Simulation summary

Task: estimate the r²SCAN+rVV10 result for tetragonal CuAlSn$_2$P$_4$ [I-4].
Answer: net moment 0.00 μB per atom

Task: estimate the r²SCANh result for tetragonal NaLi$_3$Cl$_4$ [I-42m].
Answer: theoretical least direct gap 6.94 eV, density 1.72 g/cm³ and energy above competing phases 39 meV/atom

Task: estimate the VASP (PBEsol) result for a crystal of GaAs with magnesium doping of 10^20 per cm³, thermally annealed at 600 °C following 800 °C growth at anion share 0.7 under hydrogen at 10^−4 bar.
Answer: log10 of the holes per cm³ 20.00, acceptor level 0.0202 eV, log10 of the compensating charge per cm³ 16.81 and supersaturation 0.147 eV

Task: estimate the PET-OMAD result for 2H-LiNbS$_2$ [P6$_3$/mmc].
Answer: rise of pressure for each kelvin at fixed volume and 300 K by a learned potential 3.07 MPa/K

Q: What does HSE06 give for triclinic Cd$_2$B$_5$O$_9$At·H$_2$O [P1]?
A: The theoretical band gap is 3.53 eV.

Q: What does r²SCAN+U give for orthorhombic TlFeI$_3$ [Pnma]?
A: The energy of formation is -0.56 eV per atom.

Task: estimate the r²SCAN with independent particles and HSE06's gap, at 589 nm result for monoclinic Zn$_6$Ge$_3$Se$_5$S$_7$ [Cm].
Answer: birefringence at 589 nm, if that lies below the direct gap 0.049 and refractive index at 589 nm, if that lies below the direct gap 2.57

Task: estimate the PBEsol+DMFT at 600 K, paramagnetic result for monoclinic RuVO$_5$ [C2/c] (double counting: following, kelvin: 600).
Answer: paramagnet's gap by DMFT 0.0 eV, paramagnet's largest lasting local moment along one axis by DMFT 1.0 μB and largest instantaneous local moment along one axis by DMFT 1.89 μB

Q: What does Boltzmann equation in r²SCAN, with Cd's mass set to 65.4 give for half-Heusler LiCdAs (temperature: 300, grain: 50, mass of: Cd, mass: 65.4)?
A: The mean lattice thermal conductivity at 300 K by the Boltzmann equation in r2SCAN, with one element's mass changed is 7.53 W/(m K), the lattice thermal conductivity in its best direction at 300 K by the Boltzmann equation in r2SCAN, with one element's mass changed is 7.53 W/(m K), the lattice thermal conductivity in its worst direction at 300 K by the Boltzmann equation in r2SCAN, with one element's mass changed is 7.53 W/(m K), the ratio of the best direction's lattice thermal conductivity to the worst's at 300 K by the Boltzmann equation in r2SCAN, with one element's mass changed is 1.00, the mean lattice thermal conductivity with one isotope of each element at 300 K by the Boltzmann equation in r2SCAN, with one element's mass changed is 7.60 W/(m K) and the mean width of the phonons, as a share of their frequency, at 300 K by the Boltzmann equation in r2SCAN, with one element's mass changed is 2.7 %.

Experimentally, SiO2 (amorphous, fused quartz glass) has a density of 2.2 g/cm³ (293 K). Experimentally, SiO2 (amorphous, silica glass) has a cohesive energy of 6.42 eV per atom (mean atomisation enthalpy).
Q: What does PBE give for hexagonal SiO$_2$ [P-62c]?
A: The density is 1.67 g/cm³, the energy above competing phases is 25 meV/atom and the cohesive energy is 6.36 eV/atom.

Task: estimate the PBE+D3(BJ) result for hexagonal WS$_2$ [P6$_3$/mmc] (+3% uniaxial strain along [11-20], other dimensions held).
Answer: static permittivity 11.8

As measured, SiC (F-43m) at ambient pressure has a volume of 10.35 Å³/atom (diffraction).
Task: estimate the GFN1-xTB (tight binding) result for 3C-SiC [F-43m] (at 9 GPa).
Answer: volume 10.8 Å³ per atom

When CaCN2 (R-3m) is measured, a = 3.67, c = 14.85 Å (CsCl2I type) and the density is 2.29 g/cm³ (hexagonal, 298 K).
Q: What does PBEsol give for CaCN2 [R-3m]?
A: The lattice constant a is 3.657 Å, the lattice constant c is 14.77 Å, the density is 2.333 g/cm³ and the mean distance to the nearest neighbour is 1.536 Å.

Task: estimate the LDA result for WMoC [I-4m2].
Answer: density of states within about 0.2 eV of the Fermi level 0.398 states/eV per atom

Task: estimate the r²SCAN result for rhombohedral In$_6$TeO$_{12}$ [R-3].
Answer: bulk modulus 171 GPa

Q: What does r²SCAN give for antiperovskite CoNi$_3$N?
A: The root-mean-square Fermi velocity is 2.58 10⁵ m/s and the excess of the majority spin's squared plasma frequency over the minority's is -2.2 eV².